DFT results

- rhombohedral ZnGe(SO4)3 in R3c, no. 161: DFT (r2SCAN) maximum polar LO phonon wavenumber 1316 1/cm
- monoclinic La3AgIn3 in C2/m, no. 12: DFT (r2SCAN) ρλ product along the least favorable axis 63.5 ×10⁻¹⁶ Ω m²
- B1 ScSe: HSE12s cell volume per atom 20.0 Å^3/atom [observed: volume = 20.09 Å³/atom (diffraction)]
- monoclinic La4RuAl in C2/c, no. 15: DFT (r2SCAN) intraband plasma frequency 2.09 eV, rms electron group velocity at EF 2.11 ×10⁵ m/s, ρλ 26.0 ×10⁻¹⁶ Ω m², minimum unscreened plasma frequency 1.75 eV, Drude plasma energy (maximum over directions) 2.55 eV, ρλ along the most favorable axis 18.9 ×10⁻¹⁶ Ω m²
- hexagonal Ba2Mg6Zn3 in P-62m, no. 189: DFT (r2SCAN) minimum magnesium–zinc bond distance d_min 2.78 Å, minimum barium–zinc bond distance d_min 3.58 Å
- La2PdCu3Ge4 in P-4m2: DFT (r2SCAN) minimum copper–germanium bond distance d_min 2.44 Å, minimum palladium–germanium bond distance d_min 2.52 Å, minimum lanthanum–germanium bond distance d_min 3.27 Å
- triclinic Ag2CrCO2F6 in P-1, no. 2: hybrid DFT (HSE06) calculated Eg^dir 1.92 eV
- orthorhombic ZrO2 in Pca2_1, no. 29, Dy incorporated on the Zr sublattice: r2SCAN with HSE06 band edges zero-phonon line (ZPL) for electron capture at q = 0 4.76 eV, lattice reorganization energy λ (e⁻ capture, initial q = 0) 1.08 eV, mean phonon energy ħω for electron capture at q = 0 55 meV, lower bound on the Huang–Rhys factor S for electron capture in charge state 0 19.7, classical CC-diagram barrier to nonradiative electron trapping by a defect of charge 0 3.16 eV, PL band maximum ħω_max for radiative capture of a CBM electron in charge state 0 3.69 eV
- rhombohedral Sc4AuZnGa2 in R-3m, no. 166: DFT (r2SCAN) (remark: metallic, and in good metals electrons carry most of the heat) K/μ 2.01, longitudinal speed of sound 4.88 km/s, transverse sound velocity 2.67 km/s, average speed of sound 2.98 km/s, Debye temperature (ΘD) 333 K, amorphous limit of the lattice thermal conductivity 0.80 W/mK
- hexagonal Na3Ba3Sb2As in P-62m, no. 189: r2SCAN+rVV10 minimum sodium–arsenic bond distance d_min 3.17 Å, minimum sodium–antimony bond distance d_min 3.28 Å, minimum barium–arsenic bond distance d_min 3.36 Å
- TaNb2AsP2 in Imm2: DFT (PBEsol) lowest Γ-point phonon frequency excluding acoustic modes (imaginary reported as negative) 57.49 1/cm
- R-3m NiCl2(0001) on Fm-3m BaTe(100): r2SCAN+rVV10 work of separation W_sep 0.26 J/m², shortest interatomic distance across the interface 3.52 Å, interfacial dipole 0.56 eV